First-principles data

Compound  Symmetry  Case  Theory  Remark  Result  experiment
CaSi3  I4/mmm  -  r²SCAN  -  permittivity at 633 nm (ε1) -3.7; permittivity at 633 nm (ε2) 23  -
Ti$_{8}$MgO$_{16}$  P1  -  r2SCAN+U  -  electron density of states mass 5.6 m_e; effective density of conduction states at 300 K 3.3e+20 per cm³; distance to the next conduction band of its spin 0.02 eV; distance to the conduction bottom of the other spin 0.08 eV; hole mass 5.9 m_e; hole density of states mass 3.5 m_e  -
Ba3Ag4Zn2  C2/m  -  r²SCAN  -  plasma frequency 3.67 eV; rms Fermi velocity 4.69 ×10⁵ m/s; resistivity times mean free path 19.0 ×10⁻¹⁶ Ω m²; lowest plasma frequency 3.14 eV; highest plasma frequency 4.00 eV; resistivity times mean free path along best axis 16.9 ×10⁻¹⁶ Ω m²  -
Pt$_{2}$Mg  Pnma  -  r²SCAN  -  nearest neighbours (Mg–Pt) 2.71 Å  -
CeRb$_{2}$Br$_{8}$  C2/m  -  r2SCAN+rVV10 shifted to the HSE06 gap  -  calculated onset above band gap 0.20 eV; onset of direct absorption at 10 per μm 2.91 eV; direct absorption at 589 nm 0.00 per μm; efficiency of an ideal solar cell 0.5 μm thick by direct absorption 13.1 %  -
C$_{2}$H$_{6}$Zn  P2$_{1}$/c  at 2 GPa  HSE06+D3  -  volume 8 Å³/atom  -
Ga$_{2}$AgAsSe$_{2}$  I$\bar{4}$m2  $\mathrm{F_{Se}}$, in the growth that favours it most  r2SCAN+rVV10 with HSE06 band edges  -  formation energy with Fermi level at valence band top (charge +1) 1.25 eV; formation energy with Fermi level at valence band top (charge -1) 2.07 eV  -
Be$_{2}$Ge$_{2}$As$_{3}$P  C2  $\mathrm{Ni_{Ge}}$  r2SCAN with HSE06 band edges  -  zero phonon line (hole capture at charge -2) 1.06 eV; relaxation energy (hole capture at charge -2) 0.12 eV; mean phonon energy (hole capture at charge -2) 30 meV; lower bound on the Huang Rhys factor (hole capture at charge -2) 3.9; classical barrier to nonradiative capture (hole capture at charge -2) 1.87 eV; emission peak if radiative (hole capture at charge -2) 0.94 eV  -
Au$_{2}$PtPd$_{6}$  C2/m  -  r²SCAN  -  elastic constant (C44) 72.9 GPa; elastic constant (C55) 45.2 GPa; elastic constant (C66) 70.4 GPa; elastic constant (C15) 20.1 GPa; elastic constant (C25) 0.2 GPa; elastic constant (C35) -18.4 GPa  -
ZnCdHg$_{2}$S$_{4}$  I$\bar{4}$2m  $\mathrm{Hg_{Cd}}$, in the growth that favours it most  r2SCAN with HSE06 band edges  -  formation energy with Fermi level at valence band top (charge +2) 0.12 eV; formation energy with Fermi level at valence band top (charge 0) 0.06 eV  -
NiMg$_{2}$  Fddd  -  r²SCAN  -  resistivity times mean free path along worst axis 18.3 ×10⁻¹⁶ Ω m²  -
AlNbTiC  P$\bar{3}$m1  -  r²SCAN  -  electrons per atom (filled shells, C 2p) 3.2; band centre from the Fermi level (filled shells, C 2p) -3.98 eV  -
SnTiO$_{3}$  P2$_{1}$/m  -  HSE06  -  calculated least direct gap 3.21 eV; calculated band gap with spin-orbit coupling 3.08 eV; calculated least direct gap with spin-orbit coupling 3.20 eV  SnTiO3 (R-3): band gap 1.82 eV (powder, diffuse reflectance)
β-Ga$_{2}$O$_{3}$  -  Ga vacancy ($\mathrm{V_{Ga}}$) diffusion, charge state -3  RPA+ on r2SCAN's orbitals  In 90 sites r2SCAN's value is 1.57 eV, so it may not be converged with the cell's size; not checked against measurements  migration barrier (one hop, over the shortest distance, 3.04 Å) 1.16 eV  -
AuSb2  Pa-3  -  r²SCAN  -  density 9.55 g/cm³; energy above competing phases -45 meV/atom; cohesive energy 2.87 eV/atom; states at Fermi level 0.43 per eV per atom  density 9.91 g/cm³ (aurostibite, from X-ray cell)
Ag2BeSnS4  I-4  -  r²SCAN  -  electrons per atom (filled shells, Ag 4d) 9.8; band centre from the valence band top (filled shells, Ag 4d) -2.88 eV; electrons per atom (filled shells, Sn 5s) 1.2; band centre from the valence band top (filled shells, Sn 5s) -8.51 eV; electrons per atom (filled shells, Sn 5p) 1.9; electrons per atom (filled shells, S 3p) 4.7  -
Ag$_{3}$Sr$_{2}$Ba$_{3}$  Cmcm  -  r²SCAN  -  magnetic moment 0.1 μB/atom  -
Hf4AuGaN2  P-6m2  -  r²SCAN  -  interband ε2 (0.5 eV) 41; interband ε2 (0.75 eV) 35; interband ε2 (1 eV) 35; interband ε2 (1.25 eV) 34; interband ε2 (1.5 eV) 30; interband ε2 (2 eV) 21  -
Bi$_{4}$Y$_{5}$Sb  Immm  -  r2SCAN+rVV10  metallic, and in good metals electrons carry most of the heat  bulk over shear modulus 1.62; longitudinal sound speed 3.85 km/s; transverse sound speed 2.24 km/s; mean sound speed 2.48 km/s; Debye temperature 236 K; minimum lattice thermal conductivity 0.47 W/(m K)  -
Pd5ZnP  P4/mmm  -  r²SCAN  -  plasma frequency 4.69 eV; rms Fermi velocity 6.63 ×10⁵ m/s; resistivity times mean free path 15.5 ×10⁻¹⁶ Ω m²; lowest plasma frequency 4.43 eV; highest plasma frequency 5.19 eV; resistivity times mean free path along best axis 12.1 ×10⁻¹⁶ Ω m²  -
BaGe2F6  C2/c  -  r²SCAN  -  quadrupole coupling size (Ge) 91.0 MHz; highest NQR line (Ge) 15.1 MHz  -
AuMnSi$_{2}$  P1  -  r²SCAN  -  calculated band gap 0.0 eV  -
Y2ScRhAl3Si2  Amm2  -  r²SCAN  -  interband ε2 (0.5 eV) 22; interband ε2 (0.75 eV) 9.9; interband ε2 (1 eV) 17; interband ε2 (1.25 eV) 21; interband ε2 (1.5 eV) 21; interband ε2 (2 eV) 21  -
BiBa$_{3}$I$_{3}$  Pm$\bar{3}$m  -  r2SCAN+rVV10  -  electron effective mass 0.45 m_e  -